Compound, Space group, System, Functional, Remark, Result, experimental value
LiVF6, "C2/m, No. 12", "neutral F vacancy defect (Va_F) (site 1 of 2), 32-atom cell", HSEsol, -, calculated maximum bandgap in the neighbourhood of the Fermi energy 2.551 eV; calculated energy separation between the highest filled and lowest empty states 1.138 eV; net μ_spin per cell 1 Bohr magnetons; largest local magnetic moment (spin contribution) 0.790 Bohr magnetons, -
NbIrAl2, P4/mmm, -, r2SCAN, -, K0 190 GPa, -
neodymium iridate pyrochlore, -, -, r2SCAN, -, shear elastic modulus 78 GPa; elastic modulus 207 GPa, -
KErO2, "R-3m, No. 166", O vacancy defect (Vac_O), r²SCAN with HSE06 band edges, further charges may be stable, zero-phonon transition energy for electron capture by the q = +2 defect 3.08 eV; relaxation energy for electron capture in charge state +2 0.92 eV; average phonon energy for electron capture in charge state +2 44 meV; lower bound on the Huang–Rhys factor S for electron capture in charge state +2 20.7; classical barrier for nonradiative electron capture in the +2 charge state 1.28 eV; luminescence peak if a centre of charge +2 captures an electron radiatively 2.16 eV, -
Mn2CoB2 (0 4 1) surface, "Cmmm, No. 65", -, r2SCAN, -, surface energy per unit area 2.6 J/m^2, -
HfWB2, "Amm2, No. 38", -, r2SCAN, -, interband contribution to ε2 at 3 eV 13; interband contribution to ε2 at 5 eV 14, -
Y4PdAu2Zn, "R-3m, No. 166", -1% uniaxial strain along [11-20], r2SCAN, -, density of states within about 0.2 eV of the Fermi energy 0.532 states/eV per atom; energy relative to the unstrained structure 0.622 meV atom⁻¹; uniaxial tensile stress (negative in compression) -0.867 GPa, -
K2CdSnCl6, R-3, -, PBEsol, -, CBM effective mass 0.45 m0, -
KNbO3 (potassium niobate), "P4mm, No. 99", -2% uniaxial strain along [001], HSE06, -, volume per atom 13 Å³/atom, unstrained KNbO3 (P4mm): volume = 12.98 Å³/atom (diffraction)
Ca3La2Si4 (1 1 -1) surface, "P21/c, No. 14", "2 Ca termination above La and, on the other side, La termination above CaLaSi2", r2SCAN, -, mean surface energy γ 1.00 J/m^2; azimuthally averaged mean surface stress (tensile > 0) 0.7 N/m, -
Mg2AgBi, "P4/mmm, No. 123", -, r2SCAN, -, distance between the nearest magnesium and silver atoms 2.87 Å; distance between the nearest magnesium and bismuth atoms 3.31 Å, -
β-Ca2SiO4, P21/c, "As on Si's site, in the growth that favours it most", r²SCAN with HSE06 band edges, -, formation energy with the Fermi level at midgap 0.82 eV, -
LaAg4In2, "I4/mmm, No. 139", -, HSE06, -, density of states within about 0.2 eV of the Fermi energy 0.288 states/eV per atom, -
RbFeO6Cl, P312, -, HSE06, -, calculated band gap 3.1 eV, -
Mg2CoNb2O8, C2/c, -, "r²SCAN+U, with HSE06's ε∞", -, static dielectric constant κ 16, -
Ca8Ag2Au, "C2/m, No. 12", -, r2SCAN, -, formation enthalpy -0.3 eV atom⁻¹, -